Computed values

Compound; Symmetry; Case; Method; Remark; Result; expt.
TiS3(001) (P2_1/m) on an InNbO4(010) (P2/c) substrate; -; -; r2SCAN+rVV10; -; "interfacial work of separation 0.371 J m-2; shortest interatomic distance across the interface 2.99 Å; interface dipole barrier -0.545 eV"; -
α-ThSi2-type Si2Sr; -; -; PET-OMat-S (machine-learned potential); -; formation energy per atom -0.37 eV/atom; formation enthalpy -120.9 kJ/mol (298 K, Knudsen effusion mass spectrometry and weight loss)
Ca2KN4Tc; Pmn2_1; -; HSE06 hybrid DFT; -; "computed direct band gap 3.49 eV; computed band gap with SOC 3.34 eV"; -
amorphous In8Se56S36; -; -; r2SCAN+rVV10; a learned potential made the glass; mass density ρm 3.68 g/cc; -
LaPd4Pt2(100); I4/mmm; terminated by 2 Pd over LaPt2; r2SCAN meta-GGA; -; half the trace of the surface stress tensor (tensile positive) 2.1 N/m; -
Bi3K8O24Ta5; R-3m; -; HSE06 hybrid DFT; -; "computed direct band gap 2.85 eV; crystallographic density Dx 6.05 g/cc; energy above the lowest-energy combination of other phases 30 meV/atom"; -
GeLaZn; P6_3/mmc; -; r2SCAN meta-GGA; -; "unscreened free-electron (Drude) plasma energy 1.99 eV; minimum Drude plasma frequency over polarization directions 1.55 eV; lowest plasmon energy ħω_pl 13.15 eV; solar-weighted absorptance of an optically thick sample 50 %; fraction of daylight transmitted by a 10-nm-thick film 28 %; width of the energy range where the principal components of Re ε differ in sign 0.00 eV"; -
Pt2SbS6; C2/m; -; r2SCAN+rVV10; -; "number of electrons in occupied 5d states per Pt atom 8.2; occupied Pt 5d band center relative to the Fermi level -5.19 eV; number of electrons in occupied 5s states per Sb atom 1.7; occupied Sb 5s band center relative to the Fermi level -9.78 eV; number of electrons in occupied 5p states per Sb atom 2.4; number of electrons in occupied 3p states per S atom 4.4"; -